Calculated properties

r²SCAN+rVV10 run on Cd4TeSe3 (space group P-43m) finished: bulk over shear modulus = 3.61, longitudinal sound speed = 3.50 km/s, transverse sound speed = 1.58 km/s, mean sound speed = 1.78 km/s, Debye temperature = 171 K, minimum lattice thermal conductivity = 0.38 W/(m K)
r²SCAN with HSE06 band edges run on barium titanium fluoride (BaTi2F10) (space group C2/c, #15), hydrogen interstitial finished: zero phonon line (hole capture at charge 0) = 5.17 eV, relaxation energy (hole capture at charge 0) = 0.75 eV, mean phonon energy (hole capture at charge 0) = 73 meV, lower bound on the Huang Rhys factor (hole capture at charge 0) = 10.2, emission peak if radiative (hole capture at charge 0) = 4.42 eV
HSE run on Ga2GeAs2 (space group R3m, #160) finished: computed least direct gap = 1.15 eV
GGA-PBEsol run on SnY4N2S (space group P-6m2, #187) finished: lowest optical phonon at the zone centre (negative if imaginary) = 69.99 cm⁻¹, resistivity from phonons at 300 K (in the basal plane) = 17.58 μΩ cm, resistivity from phonons at 300 K (along c) = 287.3 μΩ cm, electron-phonon coupling constant λ = 0.269, electrons' mean free path at 300 K = 8.685 nm
r²SCAN run on Pt2CoAl (space group I4/mmm) finished: quadrupole coupling size (Al) = 1.81 MHz, highest NQR line (Al) = 0.542 MHz
r²SCAN-L run on Mo (space group Im-3m), -2.25% biaxial strain in the (111) plane finished: volume = 15 Å³ per atom; vs observed: unstrained Mo (Im-3m): volume = 15.58 Å³/atom (diffraction)
r²SCAN run on Ca2RhPt3As4 (space group P-4m2) finished: colour CIELAB (L*) = 75, colour CIELAB (a*) = 2, colour CIELAB (b*) = 14, colour CIELAB (C*) = 14
r²SCAN+rVV10 run on Ba-Bi compound BaBi2 (space group C2/m, #12) finished: states at Fermi level with spin-orbit coupling = 0.41 per eV per atom
r²SCAN+rVV10 run on barium indium selenide (BaIn2Se4) (space group Fddd, #70) finished: electron effective mass = 0.26 electron masses
LDA run on GeSc2Se4, sheet (remark: doubtful) finished: electron affinity = 5.3 eV
r²SCAN run on Ti2S (space group Pnma) finished: formation energy = -1.2 eV per atom
r²SCAN+rVV10 run on Ni2TaSe2S (space group P2_1/m, #11) finished: elastic constant (C44) = 53.4 GPa, elastic constant (C55) = 26.8 GPa, elastic constant (C66) = 21.2 GPa, elastic constant (C15) = 6.9 GPa, elastic constant (C25) = 14.1 GPa, elastic constant (C35) = 38.5 GPa
r²SCAN run on strontium tungsten oxide (Sr3W2O9) (space group C2/c, #15) finished: nearest neighbours (W–O) = 1.80 Å, nearest neighbours (Sr–O) = 2.56 Å
r²SCAN run on Al3AgAs2Se2 (space group P-4m2, #115) finished: rms displacement along one axis at 0 K (Ag) = 0.056 Å, rms displacement along one axis at 0 K (Al) = 0.052 Å, rms displacement along one axis at 0 K (As) = 0.041 Å, rms displacement along one axis at 0 K (Se) = 0.045 Å
r²SCAN shifted to the HSE06 gap run on La(OH)2F (space group P21/m) finished: refractive index at 589 nm (at 18° from a) = 1.69, refractive index at 589 nm (at 12° from c) = 1.69, refractive index at 589 nm (along b) = 1.70
AM05 run on Sc-Nb-Pd compound ScNbPd6 (space group P4/mmm, #123) finished: density of states within about 0.4 eV of the Fermi level = 0.490 states/eV per atom
r²SCAN run on Hf4Cr3Na2Si3O24 (space group P1, #1) finished: formation energy = -2.7 eV per atom
HSE run on Pb2Si3C4Ge (space group I-4m2, #119), lattice fixed to that of Sn2Si3C4Ge finished: lowest optical phonon at the zone centre (negative if imaginary) = 72.29 cm⁻¹
r²SCAN run on GdNaCs2HF5(001) (space group Amm2, #38) finished: surface energy = 0.4 J/m²
HSE06+D3 run on iron oxide (FeO4) (space group C2/c, #15), pressurized to 1.5 GPa (remark: doubtful: two programs disagree under rev-vdW-DF2) finished: computed smallest direct gap = 1.895 eV
r²SCAN run on W-Ni-Zn compound WNi12Zn3 (space group P4/mmm, #123) finished: bulk modulus = 209 GPa
r²SCAN run on Mn-Al compound MnAl3 (space group I4/mmm, #139), (110) surface finished: surface energy = 1.2 J/m²
PBE0 run on Th-Rh compound Th7Rh3 (space group P6_3mc, #186) finished: magnetic moment = 0.0 μB per atom
DD-r²SCANH run on Li3HTeO4 (space group P2_1/m, #11), neutral oxygen vacancy (next to 1 H), 36-atom supercell finished: computed widest gap near the Fermi level = 6.351 eV, computed gap between filled and empty levels = 6.351 eV
r²SCAN+rVV10 run on Er-Pd-Cu-In compound Er3Pd2CuIn3 (space group P-62m, #189) finished: density = 10.13 g/cm³, energy above competing phases = -22 meV/atom, states at Fermi level = 0.56 per eV per atom
r²SCAN+rVV10 run on Ba-Ir-Ga compound Ba2IrGa2 (space group R-3m, #166) finished: states at the Fermi level = 0.71 per eV per atom
r²SCAN + SOC run on C7H11CuI2N2 (space group C2/m, #12) finished: valence spin splitting = 0.00 meV, valence spin splitting coefficient α = 0.00 eV Å, conduction spin splitting = 0.00 meV, conduction spin splitting coefficient α = 0.00 eV Å
r²SCAN run on Y4CSe3 (space group Cmmm, #65) finished: electrons per atom (filled shells, Y 4d) = 2.0, electrons per atom (filled shells, C 2p) = 3.4, band centre from the Fermi level (filled shells, C 2p) = -2.33 eV, electrons per atom (filled shells, Se 4p) = 4.6, band centre from the Fermi level (filled shells, Se 4p) = -4.65 eV
r²SCAN run on PtRb2Cl2F4 (space group I4/mmm, #139) finished: formation energy = -2.1 eV per atom
r²SCAN+rVV10 run on calcium holmium antimonide (Ca3HoSb3) (space group Cc, #9) finished: electrons per atom (filled shells, Ho 5d) = 2.0, electrons per atom (filled shells, Sb 5s) = 1.7, band centre from the valence band top (filled shells, Sb 5s) = -8.94 eV, electrons per atom (filled shells, Sb 5p) = 4.6, band centre from the valence band top (filled shells, Sb 5p) = -2.06 eV
an optimally tuned hybrid (PBE-based) run on calcite-type indium borate (space group R-3c, #167) finished: tuned share of exact exchange at short range = 29.6 %, spread of the Wannier function that it's tuned on = 0.96 Å²
r²SCAN + SOC run on Ca4CN4 (space group Pnma, #62), electrons finished: Seebeck coefficient at 900 K (doping 1e+18 per cm³) = -572 μV/K, Seebeck coefficient at 900 K (doping 1e+19 per cm³) = -375 μV/K, Seebeck coefficient at 900 K (doping 1e+20 per cm³) = -188 μV/K, Seebeck coefficient at 900 K (doping 1e+21 per cm³) = -66 μV/K